HSE06 hybrid DFT gives rhombohedral CdInPSe [No. 160] (-3% strain applied along the [0001] axis) a theoretical band gap of 1.25 eV.

DD-r2SCANH with spin-orbit coupling gives tetragonal Cu2ZnGeSe4 (copper zinc germanium selenide) [No. 82] a theoretical band gap of 0.76 eV. In the lab, Cu2ZnGeSe4 (I-4) shows a band gap of 1.38 eV (powder, diffuse reflectance).